Simulation summary

formula; space group; case; functional; result; expt.
tetragonal Pd5ScS; P4/mmm; -; DFT-r2SCAN; "energy above the convex hull 71 meV/atom; crystal binding energy relative to isolated atoms 4.56 eV per atom; electronic density of states at the Fermi level N(EF) 0.55 per eV per atom; band value of the electronic specific heat coefficient 9.10 mJ/(mol K²); density ρ 9.22 g cm⁻³"; -
tetragonal Bi2CrZr4; I4/mcm; -; DFT-r2SCAN; "energy above the convex hull 7 meV/atom; crystal binding energy relative to isolated atoms 4.75 eV per atom; electronic density of states at the Fermi level N(EF) 0.18 per eV per atom; band value of the electronic specific heat coefficient 2.94 mJ/(mol K²); density ρ 8.14 g cm⁻³; formation energy per atom including spin-orbit coupling -0.327 eV per atom"; -
tetragonal CuNi2Ti2; P4/mbm; -; DFT-r2SCAN; "energy above the convex hull 61 meV/atom; crystal binding energy relative to isolated atoms 4.80 eV per atom; electronic density of states at the Fermi level N(EF) 0.80 per eV per atom; band value of the electronic specific heat coefficient 9.50 mJ/(mol K²); density ρ 6.93 g cm⁻³"; -
cubic Cr2W; Fd-3m; -; PBEsol+DMFT; Sommerfeld coefficient γ 13.554 mJ/(mol K²); -
CrB-type NbB; -; -; DFT-r2SCAN; "electron–phonon coupling constant λ 0.25; share of the total EPC constant due to the three lowest-frequency phonon branches 35 %; Tc 0.00 K; superconducting critical temperature Tc (anisotropic calculation) 0.00 K; γ (with electron-phonon mass enhancement) 1.3 mJ/(K² mol of formula units); density of states at the Fermi level for both spins 0.23 per eV per atom"; superconducting temperature 8.25 K (Bf), Sommerfeld coefficient 1.39 mJ/(mol K²) (roughly)
orthorhombic AlYO3; -; -; a learned potential, quasi-harmonic to first order, at constant pressure, on a structure that the potential relaxed and DFT didn't; molar heat capacity Cp at room temperature using a machine-learning force field 90.5 J/(mol K); heat capacity 91.3 J/(mol K) (298 K, quoted from Aggarwal et al.)
rhombohedral Mn3CrHf2; R-3m; [1-100] axis strained uniaxially by -0.75%; PBEsol+DMFT; Sommerfeld coefficient γ 52.464 mJ/(mol K²); -
cubic AlZnRhIr(110) slab; F-43m; 6.3 Å thick film; PBEsol+DMFT; Sommerfeld coefficient γ 6.276 mJ/(mol K²); -
rhombohedral Zn16MgCa2; R3m; -; DFT-r2SCAN; "energy above the convex hull 18 meV/atom; crystal binding energy relative to isolated atoms 1.76 eV per atom; electronic density of states at the Fermi level N(EF) 0.32 per eV per atom; band value of the electronic specific heat coefficient 14.2 mJ/(mol K²); density ρ 6.24 g cm⁻³"; -
monoclinic AgGe5Te6; C2/m; -; r2SCAN+rVV10; "energy above the convex hull 35 meV/atom; crystal binding energy relative to isolated atoms 3.24 eV per atom; electronic density of states at the Fermi level N(EF) 0.42 per eV per atom; band value of the electronic specific heat coefficient 11.8 mJ/(mol K²); density ρ 6.67 g cm⁻³; formation energy per atom including spin-orbit coupling -0.026 eV per atom"; -
orthorhombic VTa2N3; Ima2; -; PBEsol+DMFT; Sommerfeld coefficient γ 2.220 mJ/(mol K²); -
Tm2Ru2O7; Fd-3m; -; DFT-r2SCAN; "vibrational entropy at 50 K 16 J/(mol K); vibrational entropy at 100 K 56 J/(mol K); vibrational entropy at 200 K 142 J/(mol K); vibrational entropy at 298 K 218 J/(mol K); vibrational entropy at 600 K 383 J/(mol K); vibrational entropy at 1000 K 517 J/(mol K)"; -
hexagonal BiAl5Ca5; P-6m2; -; DFT-r2SCAN; "energy above the convex hull 29 meV/atom; crystal binding energy relative to isolated atoms 3.26 eV per atom; electronic density of states at the Fermi level N(EF) 0.13 per eV per atom; band value of the electronic specific heat coefficient 3.4 mJ/(mol K²); density ρ 3.20 g cm⁻³; formation energy per atom including spin-orbit coupling -0.471 eV per atom"; -
orthorhombic ZnNi4La; Cmmm; -; PBEsol+DMFT; Sommerfeld coefficient γ 15.912 mJ/(mol K²); -
zincblende SiGe; -; -; DFT-PBEsol; "mean linear thermal expansivity at room temperature 4.182 ppm/K; overall Grueneisen parameter (T = 300 K) 0.604; CP(T = 300 K) 43.18 J/(mol K); entropy at 298.15 K 51.26 J/(mol K)"; -
orthorhombic RhNiFeNb; Pmmm; -; DFT-r2SCAN; "energy above the convex hull 42 meV/atom; crystal binding energy relative to isolated atoms 5.56 eV per atom; electronic density of states at the Fermi level N(EF) 0.36 per eV per atom; band value of the electronic specific heat coefficient 3.40 mJ/(mol K²); density ρ 9.71 g cm⁻³"; -
Hf8Co; I4/mmm; -; PBEsol+DMFT; Sommerfeld coefficient γ 32.274 mJ/(mol K²); -
orthorhombic SnLa2Si2; Cmmm; -; DFT-r2SCAN; "energy above the convex hull 8 meV/atom; crystal binding energy relative to isolated atoms 4.88 eV per atom; electronic density of states at the Fermi level N(EF) 0.55 per eV per atom; band value of the electronic specific heat coefficient 6.45 mJ/(mol K²); density ρ 5.89 g cm⁻³; formation energy per atom including spin-orbit coupling -0.790 eV per atom"; -
monoclinic Sc6GeAs2Te3; C2/m; -; DFT-r2SCAN; "energy above the convex hull 22 meV/atom; crystal binding energy relative to isolated atoms 4.79 eV per atom; electronic density of states at the Fermi level N(EF) 0.40 per eV per atom; band value of the electronic specific heat coefficient 11.2 mJ/(mol K²); density ρ 5.25 g cm⁻³; formation energy per atom including spin-orbit coupling -1.406 eV per atom"; -
orthorhombic Mn2LaC2; Fddd; -; DFT-r2SCAN; "energy above the convex hull 93 meV/atom; crystal binding energy relative to isolated atoms 5.28 eV per atom; electronic density of states at the Fermi level N(EF) 0.52 per eV per atom; band value of the electronic specific heat coefficient 6.10 mJ/(mol K²); density ρ 6.94 g cm⁻³"; -
Rb2Pd2US4; C2/m; -; DFT-r2SCAN; "energy above the convex hull 40 meV/atom; crystal binding energy relative to isolated atoms 4.23 eV per atom; electronic density of states at the Fermi level N(EF) 0.22 per eV per atom; band value of the electronic specific heat coefficient 4.68 mJ/(mol K²); density ρ 5.73 g cm⁻³; formation energy per atom including spin-orbit coupling -1.241 eV per atom"; -
hexagonal GaAuMn; P-6m2; -; DFT-r2SCAN; "energy above the convex hull 41 meV/atom; crystal binding energy relative to isolated atoms 3.41 eV per atom; electronic density of states at the Fermi level N(EF) 0.33 per eV per atom; band value of the electronic specific heat coefficient 2.34 mJ/(mol K²); density ρ 10.78 g cm⁻³; formation energy per atom including spin-orbit coupling -0.261 eV per atom"; -
monoclinic SnZnCu2Te3Se; Cm; -; r2SCAN+rVV10; "energy above the convex hull 42 meV/atom; crystal binding energy relative to isolated atoms 3.24 eV per atom; electronic density of states at the Fermi level N(EF) 0.02 per eV per atom; band value of the electronic specific heat coefficient 0.40 mJ/(mol K²); density ρ 5.99 g cm⁻³; formation energy per atom including spin-orbit coupling -0.286 eV per atom"; -
rhombohedral Y3La5Sb8; R-3m; -; r2SCAN+rVV10; "energy above the convex hull 12 meV/atom; crystal binding energy relative to isolated atoms 5.00 eV per atom; electronic density of states at the Fermi level N(EF) 0.09 per eV per atom; band value of the electronic specific heat coefficient 3.5 mJ/(mol K²); density ρ 6.12 g cm⁻³; formation energy per atom including spin-orbit coupling -1.469 eV per atom"; -
orthorhombic V2NbTi2B6; Cmmm; -; DFT-r2SCAN; "energy above the convex hull 50 meV/atom; crystal binding energy relative to isolated atoms 6.58 eV per atom; electronic density of states at the Fermi level N(EF) 0.24 per eV per atom; band value of the electronic specific heat coefficient 6.3 mJ/(mol K²); density ρ 5.60 g cm⁻³"; -
HfTiFeCo; F-43m; -; DFT-r2SCAN; "energy above the convex hull 48 meV/atom; crystal binding energy relative to isolated atoms 5.38 eV per atom; electronic density of states at the Fermi level N(EF) 0.38 per eV per atom; band value of the electronic specific heat coefficient 3.60 mJ/(mol K²); density ρ 9.75 g cm⁻³; formation energy per atom including spin-orbit coupling -0.280 eV per atom"; -
monoclinic InRuLa3; P21/m; -; DFT-r2SCAN; "energy above the convex hull 50 meV/atom; crystal binding energy relative to isolated atoms 4.55 eV per atom; electronic density of states at the Fermi level N(EF) 0.71 per eV per atom; band value of the electronic specific heat coefficient 8.35 mJ/(mol K²); density ρ 6.93 g cm⁻³"; -
monoclinic AuS; C2/m; -; r2SCAN+rVV10; "isochoric molar heat capacity at 50 K 17.8 J/(mol K); isochoric molar heat capacity at 100 K 28.0 J/(mol K); isochoric molar heat capacity at 200 K 40.6 J/(mol K); isochoric molar heat capacity at 298 K 45.2 J/(mol K); isochoric molar heat capacity at 600 K 48.6 J/(mol K); isochoric molar heat capacity at 1000 K 49.4 J/(mol K)"; -
monoclinic Au2Cu3Ni2; C2/m; -; DFT-r2SCAN; "energy above the convex hull 65 meV/atom; crystal binding energy relative to isolated atoms 3.95 eV per atom; electronic density of states at the Fermi level N(EF) 0.44 per eV per atom; band value of the electronic specific heat coefficient 7.21 mJ/(mol K²); density ρ 12.87 g cm⁻³; formation energy per atom including spin-orbit coupling 0.014 eV per atom"; -
hexagonal Ga2AuAgO4; P-6m2; -; DFT-r2SCAN; "vibrational entropy at 50 K 16.8 J/(mol K); vibrational entropy at 100 K 52.8 J/(mol K); vibrational entropy at 200 K 121.6 J/(mol K); vibrational entropy at 298 K 179.2 J/(mol K); vibrational entropy at 600 K 301.6 J/(mol K); vibrational entropy at 1000 K 399.2 J/(mol K)"; -
tetragonal Au2Pd4Sr; I4/mmm; -; DFT-r2SCAN; "energy above the convex hull 77 meV/atom; crystal binding energy relative to isolated atoms 3.94 eV per atom; electronic density of states at the Fermi level N(EF) 0.32 per eV per atom; band value of the electronic specific heat coefficient 5.25 mJ/(mol K²); density ρ 11.74 g cm⁻³; formation energy per atom including spin-orbit coupling -0.374 eV per atom"; -
tetragonal SnPd5Y; P4/mmm; -; DFT-r2SCAN; "energy above the convex hull 17 meV/atom; crystal binding energy relative to isolated atoms 4.70 eV per atom; electronic density of states at the Fermi level N(EF) 0.18 per eV per atom; band value of the electronic specific heat coefficient 2.94 mJ/(mol K²); density ρ 9.76 g cm⁻³; formation energy per atom including spin-orbit coupling -0.708 eV per atom"; -